## CsNp2F8 (space group C2/m)
r2SCAN+U results
energy of formation: -3.9 eV/atom

## ordered CaMg0.8Zn0.2 (space group #123)
r2SCAN results
nearest neighbours (Ca–Zn): 3.23 Å
nearest neighbours (Ca–Mg): 3.42 Å

## Cd2K2Cs4O (space group #12)
r2SCAN results
net moment: 0.0 μB/atom

## V2Ba3O8 (space group #166), under uniaxial strain of +1.5% in the [1-100] direction, other dimensions fixed
HSE06 results
theoretical band gap: 5.4 eV
lab value: unstrained V2Ba3O8 (R-3m): band gap = 3.8 eV (powder, diffuse reflectance)

## Sc2IrAl3 (space group P63/mmc)
r2SCAN results
colour CIELAB (L*): 79
colour CIELAB (a*): -2
colour CIELAB (b*): 9
colour CIELAB (C*): 9

## BaNbO16I5 (space group #9)
r2SCAN results
nearest neighbours (Nb–O): 1.74 Å
nearest neighbours (I–O): 1.78 Å
nearest neighbours (Ba–O): 2.62 Å

## MgSn3Te4 (space group P4/mmm)
r2SCAN+rVV10 results
energy of formation: -0.4 eV/atom

## Ru2Nb2Y (space group #139)
r2SCAN results
remark: metallic, and in good metals electrons carry most of the heat
bulk over shear modulus: 3.81
longitudinal sound speed: 5.19 km/s
transverse sound speed: 2.29 km/s
mean sound speed: 2.58 km/s
Debye temperature: 283 K
minimum lattice thermal conductivity: 0.74 W/(m K)